First-principles data

G0W0+BSE predicts that CH4N2Se in P4/nmm (at 1 GPa) has a ground-state direct-exciton binding energy of 1.762 eV and an index of refraction at 589 nm (excitons included) of 1.799.
PET-OMat-S (machine-learned potential) predicts that TaAgCu in P4/nmm, tetragonal (-1% uniaxial strain parallel to [100]) has an atomic volume of 15.9 Å^3/atom.
HISS gives ScCuAl2 in P4/mmm, tetragonal a min. optical phonon freq. at Γ (imag. as negative) of 118.1 cm⁻¹.
r2SCAN meta-GGA gives Na2PdO3 in C2/m, monoclinic a hole effective mass along the a axis of 1.8 m₀, a hole effective mass along b of 1.8 m₀ and an effective mass of holes along c* of 7.4 m₀.
r2SCAN meta-GGA gives BaSr2Zn6Al3 in P4/mmm a closest Zn–Al contact distance of 2.59 Å, a distance between nearest zinc atoms of 2.63 Å, a closest Sr–Zn contact distance of 3.29 Å and a closest Ba–Al contact distance of 3.43 Å.
r2SCAN+rVV10 gives zeta-phase Ta4C3 an average DOS within approximately ±0.2 eV of the Fermi level of 0.219 states/eV per atom.
r2SCAN meta-GGA predicts that FeCo5Ni12 in Cmmm, orthorhombic has a density of states at the Fermi level of 0.79 per eV per atom.
r2SCAN meta-GGA predicts that a (3 1 1) slab of Sr6Mg23Bi in Fm-3m, cubic has a surface formation energy of 0.70 J m-2.
r2SCAN meta-GGA predicts that Li3Pt3As2 in Cmcm, orthorhombic has a calculated bandgap energy of 0.00 eV.
r2SCAN meta-GGA gives ScB12 on AlN(0001) an interface energy per unit area of 1.60 J m-2.
r2SCAN meta-GGA predicts that MnFe2Co in I4/mmm, tetragonal (remark: doubtful: it relaxed to a cell whose proportions differ from the given one's by over 8%) has a net magnetization of 2.70 μ_B/atom.
r2SCAN+rVV10 gives Zn(H2PO4)2·2H2O in P21/c an E_exfol of 31.9 meV/Å², an energy per atom required to isolate a layer from the bulk of 65 meV/atom, an exfoliation energy of the unrelaxed monolayer of 64.5 meV/Å², a single-layer ionization energy (IE) of 6.97 eV and a monolayer electron affinity of 1.28 eV.
r2SCAN meta-GGA gives NiWSe4 in P2/c, monoclinic an atomic volume of 19.2 Å^3/atom.
r2SCAN+U predicts that a (0 1 0) slab of CoNbO4 in C2/m, monoclinic (CoNbO4 termination above CoNbO4, from the bulk band edges) has a surface IP of 6.83 eV.
r2SCAN meta-GGA predicts that Ba3Pd4Cu4 in I-43m, cubic has a localized surface plasmon resonance quality factor −ε1/ε2 at 633 nm of 0.17, a solar absorptance αs (opaque) of 45 %, a visible light transmission (VLT) through a 10 nm film of 29 % and a mean imaginary part of the interband dielectric function from 800 to 2500 nm of 28.
r2SCAN+U and HSE06 gives BaMn(SO4)2 in P321, trigonal (remark: signs depend on the cell's orientation) a piezoelectric stress coefficient e11 of -0.14 C/m² and a piezoelectric stress coefficient e14 of -0.09 C/m².
r2SCAN+rVV10 predicts that Al2TeSe2 in I41md (at 600 K) has an a-axis κph within one 100 nm crystallite of 1.1 W/(m K), an intragrain lattice thermal conductivity along b for a grain size of 100 nm of 1.1 W/(m K) and a lattice contribution to the thermal conductivity along c within one grain of size 100 nm of 1.1 W/(m K).
r2SCAN with HSE06 band edges predicts that the interface between NbN and ZnO(10-10) (remark: this method failed its lab check) has a Schottky barrier to the conduction band of 0.08 eV and a Schottky barrier to the valence band of 2.42 eV.
r2SCAN with HSE06 band edges gives interstitial H in TlHCO2 in Pnna (in equilibrium with the phases into which the crystal would decompose) a formation energy with the Fermi level at midgap of 0.92 eV.
Experiment gives Cd(OH)2 (P-3m1) a bulk modulus of 37.6 GPa (powder, 300 K, X-ray diffraction in a diamond anvil cell). r2SCAN+rVV10 predicts that hexagonal Cd(OH)2 has a dE_g/dP of 10.3 meV/GPa, a calculated volumetric deformation potential of the energy gap of -0.52 eV, a calculated volume deformation potential of the minimum direct band gap of -2.42 eV and a bulk modulus B of 50.6 GPa.
r2SCAN meta-GGA predicts that NaSr3TaS6 in R-3c, rhombohedral has a closest Ta–S contact distance of 2.46 Å, a closest Na–S contact distance of 2.85 Å and a closest Sr–S contact distance of 3.04 Å.
Measurements on AlBr3 (P21/c) find a cohesive energy of 262 kcal/mol (298 K) and a density of 3.2 g/cm³ (monoclinic, 298 K). r2SCAN+rVV10 predicts that AlBr3 in P21/c, monoclinic has an energy above the convex hull of 26 meV/atom, a crystal binding energy relative to isolated atoms of 3.27 eV atom⁻¹ and a mass density of 3.46 g/cm3.
DFT (PBEsol) predicts that CeAu2Ga2 in I4/mmm, tetragonal has a length of lattice vector a of 4.409 Å, a mass density of 11.38 g/cm3 and a ⟨dNN⟩ of 2.659 Å.
HSE06 hybrid DFT gives WMoPt4 in P4/mmm, tetragonal (+2.4% uniaxial strain parallel to [001]) a min. optical phonon freq. at Γ (imag. as negative) of 42.43 cm⁻¹.
r2SCAN+rVV10 gives TlSe2Cl6 in C2/c a total DOS at the Fermi energy calculated with SOC of 0.24 per eV per atom.
r2SCAN with HSE06 band edges predicts that F vacancy in AlF3 in Cmcm (site 8g at 0.22 0.73 0.25, in the growth that favours it most) has a formation energy in the +1 charge state with the Fermi level at the valence band maximum of -5.13 eV, a formation energy in the 0 charge state with the Fermi level at the valence band maximum of 2.10 eV and a formation energy in the -1 charge state with the Fermi level at the valence band maximum of 9.99 eV.
r2SCAN meta-GGA gives Pd3Te4 in C2/m, monoclinic a shear modulus μ of 24 GPa and a Young's modulus of 66 GPa.
HSE06 hybrid DFT gives a (10-12) slab of LaGaTeO6 in P-31c, trigonal (2 O termination above 2 O and GaTe, from the bulk band edges) a surface IP of 8.42 eV.
DFT (PBEsol) gives AgAu4InSn2 in Pmm2 (remark: doubtful) a unit cell dimension b of 6.293 Å.
r2SCAN meta-GGA predicts that Ti4P5 in I4/m, tetragonal has a min. optical phonon freq. at Γ (imag. as negative) of 144.9 cm⁻¹.
r2SCAN meta-GGA predicts that BaSrMgSi2O7 in P21, monoclinic has a hole effective mass along the a axis of 2.5 m₀, a hole effective mass along b of 23 m₀ and a mh* (∥ c) of 33 m₀.
DFT (PBEsol) gives MoCuZn2 in P4/mmm, tetragonal a min. optical phonon freq. at Γ (imag. as negative) of 112.4 cm⁻¹.